Computed values

Ga2Ru3Sc [Cmmm] | DFT-r2SCAN | Sc 3d partial density of states at the Fermi level per eV per Sc atom: 0.23 | Ru 4d partial density of states at the Fermi level per eV per Ru atom: 1.12 | Ga 4s partial density of states at the Fermi level per eV per Ga atom: 0.022 | Ga 4p partial density of states at the Fermi level per eV per Ga atom: 0.17
InCr2VO6 [R3] | r2SCAN+U | bulk modulus B: 214 GPa
Sr2CaAlO4F [Ima2] | PBEsol, at the ground state's structure | estimated energy of the trivalent cerium 5d state below the bottom of the conduction band: 1.22 eV
InZr2 [C2/m] | DFT-r2SCAN | unscreened plasma energy of the conduction electrons: 3.10 eV | lowest principal unscreened plasma frequency: 2.08 eV | position of the lowest plasmon resonance: 14.54 eV | fraction of incident sunlight absorbed by an opaque specimen: 43 % | visible transmittance T_vis at a film thickness of 10 nm: 19 % | width of the hyperbolic region: 0.00 eV
MgBiO3 [R3], electron transport | r2SCAN + SOC (remark: The undoped crystal's own electrons and holes change the coefficient by 10 μV/K or more up to 10¹⁸ per cm³ at 900 K, and the second set's often at heavier doping and lower temperature too. Those values hang on the gap, and on giving electrons and holes the same relaxation time. r2SCAN usually makes a gap too narrow. HSE06 gives these bands a gap of 1.97 eV) | absolute Seebeck coefficient S(T = 600 K) at doping level N = 1e+18 cm⁻³: -635 uV/K | absolute Seebeck coefficient S(T = 600 K) at doping level N = 1e+19 cm⁻³: -437 uV/K | absolute Seebeck coefficient S(T = 600 K) at doping level N = 1e+20 cm⁻³: -245 uV/K | absolute Seebeck coefficient S(T = 600 K) at doping level N = 1e+21 cm⁻³: -90 uV/K
InRhZr2 [P4/mmm] | DFT-r2SCAN | average Bader volume per Zr atom: 15.9 Å³ | average Bader volume per Rh atom: 21.8 Å³ | average Bader volume per In atom: 25.8 Å³
potassium lithium yttrium fluoride (KLiYF5) [P2_1/c] | DFT-r2SCAN | % change in a per 1% change in cell volume: 0.30 | per cent change in b-axis length for a unit-cell volume change of 1 per cent: 0.41 | percent change in lattice parameter c per 1% change in volume: 0.36
Ca3Mg2Cu2As4 [P-3m1], (10-11) surface, ending in As over Ca | DFT-r2SCAN | perpendicular relaxation of the outermost arsenic atoms away from the slab's central plane: -0.24 Å
Ti6C2O [P4_2/mnm] | DFT-r2SCAN | Ti 3d partial density of states at the Fermi level per eV per Ti atom: 0.68 | C 2p partial density of states at the Fermi level per eV per C atom: 0.057 | O 2p partial density of states at the Fermi level per eV per O atom: 0.037
Ru7Zr4Si6 [Im-3m], hafnium-on-zirconium substitution, substitution level 1/8 | PET-OMAD-S (machine-learned potential) | energy of substitution: 0.04 eV
rock-salt gallium monotelluride, uniaxially strained by -3% along [111] | DFT-PBEsol | lowest optical-branch frequency at the BZ center (negative for an imaginary mode): 89.64 1/cm
GaMn2MgGe2 [P4mm] | DFT-r2SCAN | magnetic moment per atom: 0.00 μB per atom
Li2PbGeS4 [I-42m], on the r2SCAN structure | CAM-B3LYP | calculated energy gap: 5.64 eV; vs measured: band gap = 2.41 eV
Fe2KRbBr8 [P-1] | r2SCAN+U+rVV10 | energy separation to the next valence band of the same spin: 0.00 eV
Be2SeS [I-42d], interstitial sulfur | r2SCAN with HSE06 band edges | E(+2/+1) - E_VBM: 0.40 eV | E_CBM - E(+2/+1): 3.29 eV | E(+1/0) - E_VBM: 0.59 eV | E_CBM - E(+1/0): 3.10 eV | E(0/-2) - E_VBM: 3.43 eV | E_CBM - E(0/-2): 0.26 eV
Nb2Ni9Zn [P4/mmm] | DFT-r2SCAN | unscreened plasma energy of the conduction electrons: 2.20 eV | lowest principal unscreened plasma frequency: 1.85 eV | position of the lowest plasmon resonance: 15.82 eV | fraction of incident sunlight absorbed by an opaque specimen: 35 % | visible transmittance T_vis at a film thickness of 10 nm: 11 % | width of the hyperbolic region: 0.00 eV